DFT results

1. TlNbTeO6 (No. 46): HSE06 theoretical band gap Eg 4.1 eV
2. SrLaAuIn (No. 216): r2SCAN real relative permittivity (n² − k²) at 633 nm -5.8, imaginary part of the relative permittivity at 633 nm 19
3. Hf3VFe4 (No. 123): r2SCAN (remark: doubtful) average DOS within approximately ±0.2 eV of the Fermi level 0.595 states/eV per atom, spin polarization ratio near the Fermi energy 12.76 %, maximum local spin moment 2.404 Bohr magnetons, local orbital moment on the most magnetic species 0.028 Bohr magnetons
4. CoRuNi4Zn2C2 (I4/mmm): rMS-RPBEl V/N 11 A^3/atom
5. SrCd2As2 (No. 164), uniaxial [0001] strain of -0.8%: r2SCAN lowest zone-centre optic mode frequency (negative when imaginary) 62.10 cm-1
6. CaCuZn (Pmma): r2SCAN absorption cross section per unit volume of a small sphere in water from 400 to 700 nm 27 μm²/μm³, absorption cross section per unit volume of a small sphere in water from 700 to 1350 nm 5.8 μm²/μm³
7. Ca2MnCrO6 (No. 2): r²SCAN+U and HSE06 highest longitudinal-optic (LO) polar mode frequency 804 cm-1
8. luzonite-type In3GaAs4 (P-43m), Co on Ga's site, in the growth that favours it most: r²SCAN+rVV10 with HSE06 band edges (remark: further charges may be stable) midgap formation energy 1.31 eV
9. MoAu5 (P-62m): LDA average DOS within approximately ±0.2 eV of the Fermi level 0.596 states/eV per atom, spin polarization ratio near the Fermi energy 16.71 %, maximum local spin moment 0.702 Bohr magnetons
10. amorphous Si53Mg47 oxide: r²SCAN+rVV10 (remark: a learned potential made the glass; this method failed its lab check; its conductivities tend to be low) Allen-Feldman thermal conductivity at 600 K 1.27 W/m·K
11. AlBN2 (No. 31), 12 GPa: PBEsol lowest zone-centre optic mode frequency (negative when imaginary) 281.4 cm-1, lattice thermal conductivity (κxx + κyy + κzz)/3 at room temperature 115.5 W/m·K, average lattice thermal conductivity of the isotopically pure crystal at room temperature 118.4 W/m·K
12. YNiZn4 (No. 187): r2SCAN Y 4d projected DOS at the Fermi level (states/eV per Y atom) 1.12, Ni 3d projected DOS at the Fermi level (states/eV per Ni atom) 0.67, Zn 3d projected DOS at the Fermi level (states/eV per Zn atom) 0.011
13. La2AgZn5 (No. 63): r2SCAN mean Bader effective charge QB of La 1.44 e, mean Bader effective charge QB of Ag -1.00 e, mean Bader effective charge QB of Zn -0.38 e
14. BaHfP2O8 (C2/m): QSGW theoretical minimum vertical band gap 9.068 eV
15. Zn3Al13 (No. 38): r2SCAN occupation n_3d per Zn atom 9.9, EF-referenced center of mass of the occupied Zn 3d partial DOS -7.93 eV, occupation n_3p per Al atom 2.2, EF-referenced center of mass of the occupied Al 3p partial DOS -4.54 eV
16. Pt2NiAg(11-20) surface (No. 166), 4.1 Å thick film: PBEsol+DMFT largest long-lived d-shell local moment in the paramagnetic state 0.874 Bohr magnetons, largest instantaneous d-shell moment m_inst 1.056 Bohr magnetons
17. C13H7Cl2FO2 (No. 4): HSE06 theoretical band gap Eg 3.7 eV
18. Ti5NbC3 (No. 12): r2SCAN (remark: the magnetic order is undecided) total magnetic moment per atom 0.0 μ_B/atom
19. BiSiTe3 (P-31m): r²SCAN+rVV10 square root of the c-axis mean-square displacement (MSD) of Bi at 298 K 0.161 Å, r.m.s. amplitude of thermal vibration of Bi transverse to the c-axis at T = 298 K 0.122 Å, square root of the c-axis mean-square displacement (MSD) of Si at 298 K 0.131 Å, r.m.s. amplitude of thermal vibration of Si transverse to the c-axis at T = 298 K 0.116 Å, square root of the c-axis mean-square displacement (MSD) of Te at 298 K 0.136 Å, r.m.s. amplitude of thermal vibration of Te transverse to the c-axis at T = 298 K 0.126 Å
20. Ag2ZnSnSeS3 (No. 8): r2SCAN V/N 24 A^3/atom
21. CuBS2 (No. 4): HSE06 electronic dielectric constant 6.82, n 2.61, birefringence 0.252, normal-incidence reflectance below the band gap 0.199, electronic polarisability 9.94 Å³ per formula unit
22. MgNiZn (I4mm): r2SCAN reflectance trough wavelength 520 nm, R at the reflectance dip 44 %
23. MnPt3 (No. 65): r2SCAN mean Bader effective charge QB of Mn 1.04 e, mean Bader effective charge QB of Pt -0.35 e
24. RbAsP2O8 (No. 147): r2SCAN distance to the convex hull 0.0 meV/atom, E_coh per atom 4.82 eV per atom, density 3.54 g/cc
25. YInS3 (No. 19): r2SCAN E_form -1.5 eV per atom
26. InSn2Se3 (No. 71): r²SCAN+rVV10 real relative permittivity (n² − k²) at 633 nm 15, imaginary part of the relative permittivity at 633 nm 27
27. Ra3USe7 (No. 44): r²SCAN+rVV10 shifted to the HSE06 gap RI at 589 nm (along a) 2.95, refractive index along the b axis at 589 nm 2.69, refractive index along the c axis at 589 nm 2.53
28. CrPd3Pt4 (I4/mmm): r2SCAN dNN(Cr–Pt) 2.72 Å, dNN(Pd–Pt) 2.72 Å, dNN(Pd–Pd) 2.76 Å
29. Mg3N2 (No. 194): HSE06 electronic dielectric constant 4.75, n 2.18, birefringence 0.135, normal-incidence reflectance below the band gap 0.138, electronic polarisability 8.30 Å³ per formula unit; vs observed: Mg3N2 (Ia-3): refractive index = 2.3 (film, at 886 nm, spectroscopic ellipsometry)
30. Sr2ZnWO6 (P21/c), W on Zn's site: HSE06 (remark: The perfect crystal gains by a distortion that a defect or a carrier set off in another calculation, so it is probably unstable at 0 K, and these numbers are for the undistorted form) transition level ε(4+/3+) measured from the VBM 3.35 eV, transition level ε(4+/3+) measured down from the CBM 1.23 eV, transition level ε(3+/2+) measured from the VBM 3.48 eV, transition level ε(3+/2+) measured down from the CBM 1.10 eV, transition level ε(2+/+) measured from the VBM 3.50 eV, transition level ε(2+/+) measured down from the CBM 1.08 eV
31. Cu4Ni2Sn3Sb3 (No. 155), ε_biax = +2% in the (11-20) plane: r2SCAN lattice parameter c 15.41 Å, density 8.148 g/cc, mean nearest-neighbor separation 2.585 Å, minimum first-shell distance around Sn 2.657 Å, longest Sn–X distance (X = first-shell neighbor) 2.737 Å, out-of-plane strain normal to (11-20) -1.936 %
32. a-Ge28Sb17S55: r²SCAN+D3 (remark: a learned potential made the glass) per-atom formation energy -0.202 eV per atom